Calculated properties

NaFe4N4 in I4/m, No. 87 by PBEsol => ΔE_f -0.20 eV per atom
3C-silicon carbide in F-43m, No. 216, biaxially strained by +1.5% in the (110) plane by PBEsol (remark: without LO-TO splitting) => highest-frequency Γ mode without LO–TO splitting 774 cm-1 [experimental value: unstrained SiC (3C (zinc blende), F-43m): highest zone-centre phonon = 797.5 cm⁻¹ (292 K, FTIR reflectance)]
Cu2InGaS4 in I-42m, No. 121, temperature: 600 K by r²SCAN => heat-carrier mean free path (median) 64 nm, median v_g of heat-carrying phonons 2.5 km s⁻¹, τ_median of heat-conducting phonons 27 ps
V5F11 in P2_1/c, No. 14 by r²SCAN+U => hull distance 84 meV per atom, D_calc 3.33 g/cm³
AsSBr in P-1, No. 2 by LDA (remark: doubtful: the cell is unstable against strain in DFT) => bulk modulus 35 GPa
SrAgO2 in C2/m by r²SCAN shifted to the HSE06 gap => computed excess of the optical onset over the energy gap 0.10 eV, absorption threshold for vertical transitions at α = 10 μm⁻¹ 1.70 eV, photovoltaic efficiency limit of a 0.5 μm film from direct optical transitions 27.6 %
Tl3GdI6 in C2, No. 5 by r²SCAN+rVV10 => modulus of the Gd atomic spin moment with SO coupling 6.99 μB, total spin magnetic moment with spin-orbit coupling 6.98 μB per formula unit
Cu3MoO5(SO4) in Pnma by r²SCAN+U => net magnetic moment μ 0.00 μB per atom